DFT results

HSE predicts that LiPu2Cl8 (space group C2/m) has a calculated gap of one spin of 4.56 eV.
r²SCAN predicts that RaSr2Se3 (space group P-3m1) (+2% biaxial strain in the (11-20) plane) has a static dielectric constant of 12.0.
Boltzmann equation in r2SCAN+rVV10, with In's mass set to 28 gives InSiS3 (space group P-31m) (temperature: 300, mass of: In, mass: 28.0) a mean lattice thermal conductivity at 300 K by the Boltzmann equation in r2SCAN, with one element's mass changed of 9.33 W/(m K), a lattice thermal conductivity in its best direction at 300 K by the Boltzmann equation in r2SCAN, with one element's mass changed of 12.83 W/(m K), a lattice thermal conductivity in its worst direction at 300 K by the Boltzmann equation in r2SCAN, with one element's mass changed of 2.32 W/(m K), a ratio of the best direction's lattice thermal conductivity to the worst's at 300 K by the Boltzmann equation in r2SCAN, with one element's mass changed of 5.53, a mean lattice thermal conductivity with one isotope of each element at 300 K by the Boltzmann equation in r2SCAN, with one element's mass changed of 9.40 W/(m K) and a mean width of the phonons, as a share of their frequency, at 300 K by the Boltzmann equation in r2SCAN, with one element's mass changed of 1.47 %.
rev-vdW-DF2 gives Zn2Sn2SeTe3 (space group R3m) a volume of 27.3 Å³ per atom.
r²SCAN gives Hg6Si2O7 (space group C2/m) a density of 8.35 g/cm³, an energy above competing phases of 57 meV/atom and a cohesive energy of 3.46 eV/atom. Experiment gives it a density of 9.4 g/cm³ (edgarbaileyite, directly measured).
SevenNet-0 (machine-learned potential) gives TiPtNi2Al4 (space group R3m) (remark: without LO-TO splitting) a highest zone-center phonon of 321 cm⁻¹.
GGA-PBEsol gives Cd2SrS3 (space group Immm) a calculated smallest direct gap of 1.225 eV.
r²SCAN gives Ca3Ni2Zn2P4 (space group P-3m1) a shear modulus of 49.2 GPa, a Young's modulus of 124 GPa, a Poisson ratio of 0.26, a density of 4.08 g/cm³, a hydrostatic bulk modulus of 82.7 GPa and a universal anisotropy index of 0.22.
r2SCAN+rVV10 gives C2H6ClNO4S2 (space group P21/c) an electrons per atom (filled shells, C 2p) of 3.4, a band centre from the valence band top (filled shells, C 2p) of -4.32 eV, an electrons per atom (filled shells, H 1s) of 0.6, a band centre from the valence band top (filled shells, H 1s) of -4.84 eV, an electrons per atom (filled shells, O 2p) of 4.8 and a band centre from the valence band top (filled shells, O 2p) of -2.92 eV.
r2SCAN+rVV10 with HSE06 band edges gives the point defect P_Sb in orthorhombic antimony(III) selenide (space group Pnma) (site 4c at 0.03 0.25 0.17) (remark: further charges may be stable) a transition level above valence band (+2/0) of 0.14 eV, a transition level below conduction band (+2/0) of 1.26 eV, a transition level above valence band (0/-2) of 1.26 eV and a transition level below conduction band (0/-2) of 0.15 eV.
r²SCAN predicts that Zr9In4C6 (space group P6_3/mmc) has a formation energy of -0.86 eV per atom.
HSE gives the V_O–V_Si complex in hafnon (hafnium orthosilicate) (remark: the host may rearrange around v_O–v_Si(+1); v_O–v_Si can rearrange into a lower defect) a transition level above valence band (+1/-2) of 2.54 eV and a transition level below conduction band (+1/-2) of 4.70 eV.
r2SCAN+rVV10 gives As2OS2 (space group P1) a hole mass (at 10° from b) of 0.25 m_e, a hole mass (at 31° from the normal to the bc plane) of 1.4 m_e and a hole mass (at 5° from [1−11]) of 2.4 m_e.
r²SCAN gives MnPS (space group P2_1/c) an electrons per atom (filled shells, Mn 3d) of 5.7, a band centre from the Fermi level (filled shells, Mn 3d) of -2.82 eV, an electrons per atom (filled shells, P 3p) of 3.5, a band centre from the Fermi level (filled shells, P 3p) of -4.05 eV, an electrons per atom (filled shells, S 3p) of 4.5 and a band centre from the Fermi level (filled shells, S 3p) of -4.92 eV.
r²SCAN gives La6Al2CO (space group Fm-3m) a bulk modulus of 65 GPa.
rVV10 predicts that Ga2Se2Te (space group R-3m) (+1% biaxial strain in the (0001) plane, other dimensions held) has a density of states within about 0.2 eV of the Fermi level of 0.340 states/eV per atom, an energy relative to the unstrained cell of 2.002 meV/atom and a mean in-plane stress, positive in tension of 1.241 GPa.
r2SCAN+rVV10 predicts that Bi2Sb2Te3Se3 (space group R3m) has an electrons per atom (filled shells, Te 5s) of 1.9, a band centre from the valence band top (filled shells, Te 5s) of -11.02 eV, an electrons per atom (filled shells, Te 5p) of 4.2, a band centre from the valence band top (filled shells, Te 5p) of -2.53 eV, an electrons per atom (filled shells, Se 4p) of 4.6 and a band centre from the valence band top (filled shells, Se 4p) of -2.80 eV.
r2SCAN+DMFT at 600 K gives hexagonal ditungsten trinitride (double counting: following, bands: r2scan, kelvin: 600) a magnetic ions' share of the states at the poorer edge of the gap by DMFT, taken as 0 if there is no gap or a wide band sets it of 0.00 %.
r2SCAN+rVV10 predicts that C8H10Cl2MnN4O2 (space group C2/c) has a gap slope with pressure of -46.6 meV/GPa, a calculated gap slope with log volume of 0.80 eV, a calculated least direct gap slope with log volume of 0.80 eV, a log moment slope with log volume of 0.02 and a hydrostatic bulk modulus of 17.1 GPa.
r2SCAN+U predicts that Rb2CuF4 (space group Cmce) has an energy above hull of 0.0 meV/atom and a density of 4.33 g/cm³.
r²SCAN predicts that K2Sb4O11 (space group C2/m) (at 300 K) has a frequency below which heat is carried (50%) of 181 cm-1 and a frequency below which heat is carried (90%) of 486 cm-1.
r²SCAN gives Ba2Mg16Al (space group R3m) a plasma frequency of 2.88 eV, a rms Fermi velocity of 4.35 ×10⁵ m/s, a resistivity times mean free path of 28.2 ×10⁻¹⁶ Ω m², a lowest plasma frequency of 2.82 eV, a highest plasma frequency of 2.99 eV and a resistivity times mean free path along best axis of 26.1 ×10⁻¹⁶ Ω m².
r2SCAN+rVV10 predicts that a film of ZnSe(100) on GaAs(100), lattice match 2 has a shortest distance across of 2.39 Å and an interface dipole of 0.643 eV.
r2SCAN with HSE06 band edges predicts that Cu vacancy in Cu2ZnSiS4 (space group Pc) (site 2a at 0 0.15 0, in the growth that favours it most) has a formation energy with Fermi level at valence band top (charge 0) of 0.97 eV and a formation energy with Fermi level at valence band top (charge -1) of 1.14 eV.
r2SCAN+U+rVV10 gives CsNiI3 (space group P6_3/mmc) a calculated least direct gap of 1.80 eV and a calculated band gap with spin-orbit coupling of 1.69 eV. As measured, it has an optical gap of 1.47 eV (powder, diffuse reflectance).
r²SCAN gives NdZnPO (space group R-3m) a rms displacement along one axis at 0 K (Nd) of 0.032 Å, a rms displacement along one axis at 0 K (Zn) of 0.046 Å, a rms displacement along one axis at 0 K (P) of 0.048 Å and a rms displacement along one axis at 0 K (O) of 0.056 Å.
r²SCAN gives RbKNaAs (space group P63mc) a lowest optical phonon at the zone centre (negative if imaginary) of 44.62 cm⁻¹.
r²SCAN gives RaSrAmSbO6 (space group P-1) a magnetic moment of 0.60 μB per atom.
HSE06+D3(BJ) gives C4H8N10O8 (space group P-1) (-1.6% biaxial strain in the (010) plane) (remark: doubtful) an electron effective mass of 4.12 electron masses.
r²SCAN predicts that PdCu3Au4 (space group P4/mmm) has a states at Fermi level with spin-orbit coupling of 0.31 per eV per atom.
r²SCAN predicts that a (0001) slab of LaRhI (space group P-3m1) has a surface ionization energy of 4.83 eV.
r²SCAN gives V5P3 (space group P63/mcm) a mean Bader charge (V) of 0.97 e and a mean Bader charge (P) of -1.61 e.